Formula	Symmetry	Case	Theory	Remark	Average volume per atom [Å³ per atom]	experimental value
cubic PbHfSe₃	Pm3̄m	-	SevenNet-0 (machine-learned potential)	-	28	-
orthorhombic V₃AuN	Imma	-	r2SCAN	-	13	-
TiCo3B2	P6/mmm	-	HSE06	doubtful	10	-
tetragonal GeSi₅	I4̄m2	-2.4% uniaxial strain along [001]	PBEsol	-	20	-
trigonal Sc₃Rh₂	P3̄m1	-	PBEsol	-	19	-
tetragonal BaTeSe₂	P4mm	-	HSEsol	-	30	-
beta-PbF₂	-	-	r²SCAN+D3	-	17	volume 17.38 Å³/atom (diffraction)
rhombohedral Rb₃Sc₃ThTe₈	R3̄m	-	r²SCAN+rVV10	-	36	-
K3SrEu2O6	C2/m	-	r2SCAN	-	17	-
trigonal HfTiO	P3m1	-	SCAN+rVV10	-	14	-
orthorhombic Os₂GeSi₂	Pbcn	-	PBEsol	-	14	-
Mg6InSn12	R-3	-	r2SCAN	-	26	-
orthorhombic Nb₃Be₂Si₂	Immm	-	r2SCAN	-	14	-
K2CaCdBiSb	I212121	-	PBE0	-	36	-
α-SnS	-	-	r²SCAN+rVV10	-	25	volume 24.19 Å³/atom (diffraction)
orthorhombic SrCoAl₂	Cmcm	-	r2SCAN	-	21	-
hexagonal CaPt₃B₂	P6/mmm	-	PBEsol	-	14	-
NiP4	C2/c	-	r2SCAN	-	15	-
tetragonal Y₃CuAl₂	P4/mmm	-	r2SCAN	-	23	-
orthorhombic Pd₃Cd₂In	Cmmm	-	r2SCAN	-	17	-
tetragonal Al₂SnSe	I4̄2d	at 4 GPa	r2SCAN	-	25	-
hexagonal Zr₃Ru₂NiGa₃	P6̄2m	-	PBEsol	-	16	-
tetragonal Mg₅Zr₃	I4/mmm	-	PBEsol	-	22	-
orthorhombic BaAu₇Ge₂	Cmmm	-	r2SCAN	-	23	-
Li5Au6Sn	Immm	-	r2SCAN	-	16	-
trigonal YGaGe	P3m1	-	r2SCAN	-	21	-
CuMg2GaS4	I-4	-	HSE06	-	21	-
orthorhombic CuGe₂O₅	Pmc2₁	-	HSE06	-	14	-
tetragonal BaIrPtGe₂	I4̄m2	-	r2SCAN	-	22	-
CrRu4	I4/m	-	MACE-MPA-0 (machine-learned potential)	-	14	-
GaAlBP3	C2221	-	r2SCAN	-	17	-
Cu2Ni2Te5Se	Pmmn	-	r2SCAN	-	23	-